In2La4O in I4/mmm, #139 / r2SCAN meta-GGA / ε_2 at 3 eV excluding the intraband (Drude) term: 7.9 / ε_2 at 5 eV excluding the intraband (Drude) term: 7.6
inverse perovskite CInSc3 / r2SCAN meta-GGA (remark: metallic, and in good metals electrons carry most of the heat) / bulk modulus divided by modulus of rigidity: 1.17 / speed of longitudinal sound waves: 6.94 km/s / v_t: 4.39 km/s / Debye velocity: 4.83 km/s / Debye temperature: 541 K / amorphous limit of the lattice thermal conductivity: 1.2 W/(m K)
Se8Sn3Zr in P-1, #2, Cr_Sn (site 1 of 2), 1 in 6 / HSE06 hybrid DFT (remark: doubtful: the moment doesn't fit the electron count, so bands are partly filled on this k-mesh) / calculated HOMO-LUMO energy gap ΔE_HL: 0.000 eV / cell spin magnetic moment: 2.5 Bohr magnetons / largest single-site spin moment (m_max): 3.125 Bohr magnetons
CaNb2F12 in C2 / r²SCAN+rVV10 and r²SCAN / wavenumber of the most intense Raman band: 746 cm^-1 / % of total integrated Raman intensity in the dominant peak: 23 / Raman scattering efficiency of the most intense mode: 40 ×10⁻⁹ per cm per sr / sum of the scattering efficiencies of all Raman lines: 170 ×10⁻⁹ per cm per sr / mean optical dielectric constant: 2.26
Fe2Hf3Ti in Amm2, #38, on the lattice of Hf3TiRu2 / PBEsol+DMFT / largest long-lived d-shell local moment in the paramagnetic state: 0.555 Bohr magnetons / maximum instantaneous local moment of a d shell: 1.747 Bohr magnetons / quasi-particle mass in units of the bare band mass: 1.441
OSiZr in P4/nmm, #129 / DFT (PBEsol) / incompressibility: 186 GPa
Al2GdIr in Cmcm, #63 / r2SCAN meta-GGA / incompressibility: 98 GPa
Ga8Ni3Y3 in C2/m, #12 / r2SCAN meta-GGA / average net Bader charge per Y atom: 1.63 e / average net Bader charge per Ni atom: -0.71 e / average net Bader charge per Ga atom: -0.35 e
BiMgO6Sc2 in R3, #146 / HSE06 hybrid DFT / calculated direct gap E_g^dir: 1.34 eV / calculated energy gap including spin-orbit interaction: 1.28 eV
C6H5N2Cl in P-1, #2 / r²SCAN+rVV10 / calculated band gap: 2.62 eV
NaLa2RuO6 in C2/m / HSE06 hybrid DFT (remark: not the ground state) / largest single-site spin moment (m_max): 1.853 Bohr magnetons [measured: NaLa2RuO6 (monoclinic double perovskite, P21/c): ordered moment 1.87 μB (for Ru, 4 K, neutron powder diffraction)]
Ag2CdPt in P4mm, #99 / MS0 / DOS near E_F (about ±0.2 eV): 0.281 states/eV per atom / ⟨v_F⟩: 10.49 10⁵ m/s
barium tetratitanate in Pmmn, #59, at 300 K / r2SCAN meta-GGA / median phonon MFP for thermal transport: 2.2 nm / median heat-carrier speed: 2.6 km/s / thermal-conductivity-weighted median phonon lifetime: 0.83 ps
Ag2Ba2Se5Th in C2/m, #12 / HSE06 hybrid DFT / calculated direct gap E_g^dir: 1.96 eV / calculated energy gap including spin-orbit interaction: 1.65 eV / calculated direct gap E_g,dir with spin-orbit coupling included: 1.94 eV
Y3Si5 in contact with Si(001), with interfacial Ca / r2SCAN meta-GGA / interfacial energy γ: 0.68 J m⁻²
C6H5Cu2N5 in P21/c, #14, O_N, site 4e at 0.29 0.06 0.78 / r²SCAN+rVV10 with HSE06 band edges (remark: further charges may be stable) / (+/0) donor level above the valence band: 2.00 eV / (+/0) donor level below the conduction band: 1.00 eV